With r2SCAN+rVV10, we obtain for Na3TlBr4 in Pmmm a relative Tl(s) contribution to the VB-edge states of 36 %.
As measured, ScB2 (P6/mmm) has a volume of 10.08 Å³/atom (diffraction). Calculations on AlB2-type ScB2 with GGA-PBE yield a volume of 10.0 Å³ per atom.
In experiments on ScPt (Pm-3m), the volume is 17.48 Å³/atom (diffraction). With r²SCAN, we obtain for CsCl-type ScPt a volume of 17.7 Å³ per atom.
With r²SCAN, we obtain for TiVNi4Be2 in P4/mmm a density of 6.92 g/cm³, an E_coh per atom of 4.82 eV/atom and a DOS at the Fermi level of 0.44 per eV per atom.
Calculations on AlBPSb in P3m1 (+2.4% uniaxial strain parallel to [0001]) with GGA-PBEsol yield a compression modulus of 83 GPa.
With r²SCAN, we obtain for ScPtIn in P-62m a net spin moment of 0.00 Bohr magnetons per atom.
Calculations on Mn3Al in I4/mmm (double counting: fixed, kelvin: 600) with PBEsol+DMFT at 600 K with a fixed double counting yield a magnetic-ion contribution to the states at the poorer edge of the DMFT gap (0 if there is no gap or a wide band sets it) of 0.0 %.
With r2SCAN+rVV10, we obtain for UMnSbN in P4/nmm a density of 9.30 g/cm³, a ΔE vs. competing phases of 20 meV atom⁻¹, an E_coh per atom of 5.25 eV/atom and a DOS at the Fermi level of 0.40 per eV per atom.
With HSE06, we obtain for IrSeI in P2_13 a calculated Eg of 0.00 eV.
Calculations on Al3Ga3P4As2 in Cm ((1,1) superlattice) with PBEsol+D3(BJ) yield a directionally averaged hole effective mass (harmonic mean) of 0.235 m₀.
Calculations on InAlPAs in P3m1 (ε_biax = -0.75% in the (0001) plane) with PET-MAD-S 1.6+D3(BJ) (machine-learned potential) yield a strain energy per atom of 1.308 meV atom⁻¹ and a mean in-plane normal stress in the tension-positive convention of -1.181 GPa.
Calculations on CsNaGa2Te4 in C222 with HSEsol yield a net spin moment of 0.00 Bohr magnetons per atom.
With r²SCAN, we obtain for Ba2Cu3TaO6 in P63/mcm a net spin moment of 0.00 Bohr magnetons per atom.
Experiment gives MnO2 (phase not stated) a density of 5 g/cm³ (298 K). Experiment gives MnO2 (pyrolusite, P42/mnm) a band gap of 0.25 eV. Calculations on MnO2 in Fd-3m with r2SCANh yield a calculated Eg^dir of 3.43 eV and a density of 4.52 g/cm³.
In experiments on unstrained ZnO (wurtzite, P63mc), the band gap is 3.4 eV (300 K). With AM05, we obtain for wurtzite ZnO in P6_3mc (ε_biax = +2% in the (0001) plane) a calculated smallest valence-to-conduction band gap at the same k-point of 0.815 eV.
With PET-MAD-S 1.6+D3(BJ) (machine-learned potential), we obtain for a sheet of beta-GaSe in P63/mmc (2 layers) a cleaving energy of 0.31 J/m².
Calculations on BiTiS2 in R-3m with r²SCAN yield a density of 6.04 g/cm³, a ΔE vs. competing phases of 35 meV atom⁻¹ and a DOS at the Fermi level of 0.56 per eV per atom.
With HSE06, with the vacuum from r2SCAN+rVV10, we obtain for a ScOI(001) slab in P4/nmm a surface ionization energy I from DFT-HSE06 of 6.37 eV and a surface electron affinity χ calculated with HSE06 of 3.30 eV.
Calculations on HfGeTe4 in Pmn21 with r2SCAN+rVV10 with independent particles and r2SCAN+rVV10's gap yield an ion-clamped dielectric constant within the independent-particle approximation (IPA) of 13.11 and a polarization anisotropy of the absorption onset of 0.28 eV.
In experiments on unstrained SrCl2 (Fm-3m), the band gap is 7.5 eV (Cl K and L2). With GW (G0W0@PBE), we obtain for fluorite-type SrCl2 (-1.5% uniaxial strain parallel to [111]) a calculated smallest valence-to-conduction band gap at the same k-point of 8.040 eV.
Calculations on Cs2Li3YO4 in Ibam with GGA-PBE yield a net spin moment of 0.00 Bohr magnetons per atom.
Calculations on CrB-type ScSi with GGA-PBE yield a ΔEf of -0.84 eV/atom.
With r2SCAN+rVV10, we obtain for Sn5I12 in P312 a calculated Eg of 0.40 eV.
Calculations on Cd4Zn3HgSe8 in Cm with GGA-PBE yield a calculated Eg of 0.43 eV.